Calculations on La₃Mg₃IrIn₂ (No. 189) with r²SCAN yield a density of states at the Fermi energy of 1.03 per eV per atom.

With r2SCAN+rVV10, we obtain for YTeF (P4/nmm) a formation energy per atom of -2.86 eV atom⁻¹.

Calculations on MnFePt2 (P4/mmm) with r²SCAN yield a density of states at the Fermi energy of 0.37 per eV per atom.

With r²SCAN, we obtain for MgFeRhPt (F-43m) a N(EF) with SOC of 0.66 per eV per atom and a cohesive energy with SOC of 4.66 eV atom⁻¹.

Calculations on Ni₉IrGe₂ (No. 123) with r²SCAN yield an ε′(633 nm) of -13 and an absorptive part ε2 of the complex permittivity for 633 nm light of 25.

With WC, we obtain for SrMg5Bi4 (P-3m1) a calculated minimum vertical band gap of 0.178 eV.

With r²SCAN, we obtain for A15 Mo₃Os (No. 223) an intraband plasma frequency Ωp of 5.2 eV, an RMS Fermi speed of 0.42 ×10⁶ m/s, a ħω_ln of 14 meV, a coupling-weighted RMS phonon energy of 16 meV, a λ⟨ω²⟩ of 400 meV² and a λ-weighted median phonon energy of 13 meV.

Calculations on Ta₂NbTi₃C₃ (No. 156) (at the lattice parameters of Ta₂NbMo₃C₃) with r²SCAN yield an average distance from each atom to its closest neighbor of 2.145 Å and a mean distance d_avg of the 3 nearest atoms from the Ti site of 2.132 Å.

Calculations on Cr2AlC MAX phase (P63/mmc) with LDA yield an elastic constant C33 of 401 GPa, an elastic constant C44 of 155 GPa and an elastic constant C66 of 159 GPa.

Calculations on a random alloy of Sr0.125Ca0.875V3O7 (Pnma) with HSE yield a calculated bandgap of 3.86 eV.

With r2SCAN+U, we obtain for CsFeSbF₆ (No. 1) a calculated bandgap of 3.48 eV.

With r²SCAN, we obtain for Cu₂Be₂GeO₅ (No. 13) a crystal density of 4.67 g/cm³, an E_hull (compound itself excluded from the hull) of 107 meV atom⁻¹, an E_coh of 5.14 eV atom⁻¹ and a total DOS at the Fermi energy of 0.03 per eV per atom.

Calculations on Sr(NO₂)₂·H₂O (No. 4) with r2SCAN shifted to the HSE06 gap yield a refractive index extrapolated to infinite wavelength of 1.59, an ε∞ of 2.52, a RI at 589 nm of 1.61, an optical anisotropy Δn in the long-wavelength limit of 0.074, a birefringence (λ = 589 nm) of 0.078 and an Abbe value of 37. As measured, Sr(NO2)2(H2O) (monoclinic) has a refractive index of 1.588 (at 589 nm, single value given).

With r²SCAN, we obtain for an isolated In solute atom in D019 WCo₃ (No. 194) (remark: it replaces W; with a chemical potential of 0.0 eV for the replaced atom) a ΔH_sol (elemental solute reference) of 1.40 eV.

With r²SCAN, we obtain for the (4 0 3̄) face of Ag₆Al₅ (No. 8) a γ_surf of 0.91 J/m^2.

Calculations on Va_N-Ge_Al in aluminum nitride with HSE yield a metastable (−/0) charge transition level above the VBM of 4.73 eV, a metastable (−/0) charge transition level below the CBM of 0.87 eV, a metastable (2−/−) charge transition level above the VBM of 4.72 eV and a metastable (2−/−) charge transition level below the CBM of 0.88 eV.

Calculations on KLiTe (No. 129) with PBEsol+D3(BJ) yield a V/N of 27.1 Å^3/atom. As measured, it has a volume of 30.12 Å³/atom (diffraction).

Calculations on the Bi₂O₂Se(103)/SnNb₂O₆(111̄) interface with r2SCAN+rVV10 with HSE06 band edges yield a valence band offset (Bi₂O₂Se relative to SnNb₂O₆) of -0.26 eV.

With r²SCAN, we obtain for Sr3Os2O10 (C2/m) a nearest-neighbour Os–O distance of 1.80 Å and a nearest-neighbour Sr–O distance of 2.47 Å.

Calculations on LaBiTeO6 (P212121) with r²SCAN yield a V/N of 14.9 Å^3/atom.

Calculations on the Tl_Cs⁰ defect in CsMgTlF₄ (No. 107) (supercell size: 35 atoms, reference: pure elements) with HSE (remark: doubtful: it includes the strain energy of another functional's geometry) yield a defect formation energy of 2.02 eV.

Calculations on Sr₂TiVN₄ (No. 99) with r²SCAN yield a calculated bandgap of 0.23 eV.

With r2SCAN+U, we obtain for CaCoSi₂O₆ pyroxene (temperature: 300 K) a lattice contribution to the thermal conductivity along a within one grain of size 100 nm of 4.2 W/m-K, a lattice thermal conductivity κL of an individual 100 nm crystallite along the b axis of 3.6 W/m-K and a grain-interior phonon thermal conductivity parallel to c at 100 nm grain size of 7.4 W/m-K.

With r2SCAN+rVV10, we obtain for BiSbTe₂ (No. 156) (remark: metallic, and in good metals electrons carry most of the heat) a bulk/shear modulus ratio of 1.82, a longitudinal sound velocity of 2.67 km/s, a transverse acoustic velocity of 1.50 km/s, a Debye velocity of 1.67 km/s, a Debye temperature of 153 K and a minimum lattice thermal conductivity of 0.30 W/m-K.